Task: estimate the r2SCAN result for Al.
Answer: V/N 15.9 Å³ per atom
Experiment gives Al (Fm-3m) a volume of 16.60 Å³/atom (diffraction).

Task: estimate the PET-OMAD-S (machine-learned potential) result for Br1 I3 Na4 in Pm$\bar{3}$m.
Answer: V/N 31.3 Å³ per atom

Q: What does r2SCAN give for bismuth technetium oxide (Bi$_{2}$TcO$_{5}$) in C2/m?
A: The V/N is 14.7 Å³ per atom.

Task: estimate the r2SCAN result for sodium copper vanadium sulfide (NaCu$_{5}$V$_{2}$S$_{8}$) in I$\bar{4}$m2.
Answer: V/N 21.5 Å³ per atom

Q: What does r2SCAN give for double perovskite La$_{2}$MgMnO$_{6}$?
A: The V/N is 11.7 Å³ per atom.

Task: estimate the PBE result for Ti$_{2}$GaN MAX phase.
Answer: V/N 13.1 Å³ per atom

Q: What does PBE give for CaMg$_{2}$Bi$_{2}$ intermetallic in P$\bar{3}$m1?
A: The V/N is 30.7 Å³ per atom.
Measurements on it find a volume of 29.76 Å³/atom (diffraction).

Task: estimate the HSE06 result for O4 Pr4 Se3 in Amm2.
Answer: V/N 20.5 Å³ per atom
Experiment gives it a volume of 20.11 Å³/atom (293 K, diffraction).